Computed values

Formula  Space group  Case  Functional  Remark  Result  lab value
Ba₂ZnN₂  I4/mmm  -  r2SCAN+rVV10  -  average volume per atom 22.1 Å³/atom  volume = 22.51 Å³/atom (diffraction)
Mg₂La₃Sn  Cmmm  -  GGA-PBEsol  -  electronic density of states near the Fermi level (within about 0.4 eV) 0.929 states/eV per atom  -
non-crystalline Sr₂₀Ti₂₀O₆₀ (at.%)  -  interstitial Ag (Agᵢ), averaged over sites  r²SCAN  the same calculation in HSE06 failed its lab check; a learned potential made the glass  ε(3+/2+) − Ev 0.33 eV; ε(2+/+) − Ev 0.37 eV; ε(+/0) − Ev 3.22 eV; ε(0/−) − Ev 3.19 eV; ε(3+/+) − Ev 0.35 eV; ε(+/−) − Ev 3.20 eV  -
HfTiN₂O  I4mm  biaxial ε∥ = -1.6%, (110) plane  GGA-PBEsol  -  lowest ω_opt(Γ) (< 0 if imaginary) 162.7 cm-1  -